First-principles data

CaF2-type nickel disilicide, at 5 GPa | r2SCAN meta-GGA | density of states within about 0.2 eV of the Fermi energy 0.265 states/eV per atom | Fermi-surface average of vF 6.502 10⁵ m/s | direction-averaged ωp 5.281 eV | directionally averaged resistivity–mean free path product 14.07 10⁻¹⁶ Ω m² [measured: NiSi2 (Fm-3m) at ambient pressure: plasma energy = 4.6 eV (Drude fit to optical constants)]
Pt (Fm-3m), -1.2% biaxial strain in the (001) plane | GGA-PBEsol | resistivity ρ at 300 K 8 μΩ·cm [measured: unstrained Pt (Fm-3m): resistivity = 10.7 μΩ cm (printed as conductivity)]
L12 ScAl3 (Pm-3m) | r2SCAN meta-GGA | lowest q = 0 optical phonon frequency ν_opt (minus sign if imaginary) 242.7 cm⁻¹ | electron-phonon coupling strength λ 0.201 | electron mean free path at room temperature 22.66 nm
ThNF (thorium nitride fluoride) (P4/nmm) | HSE06, of the electrons alone, at long wavelengths | linear birefringence 0.326 | index of refraction (n) 2.139
K3Te2Se (P-62m) | r²SCAN+rVV10 | shear modulus G 8 GPa | Young modulus 22 GPa
Rh7Ga3 (C2/m) | GGA-PBE | magnetization M 0.0 μB per atom
Hf2Au (I4/mmm) | GGA-PBEsol | lattice parameter a 3.209 Å | cell parameter along the c axis 11.55 Å | volumetric mass density 15.46 g/cm^3 | average nearest-neighbor distance ⟨dNN⟩ 2.942 Å [measured: a = 3.231, c = 11.606 Å (X-ray powder diffraction)]
CdS (P63/mmc), +2% biaxial strain in the (11-20) plane | GGA-PBE | energy difference ΔE with respect to the unstrained lattice 4.965 meV per atom | ⟨σ∥⟩ (tension positive) 1.888 GPa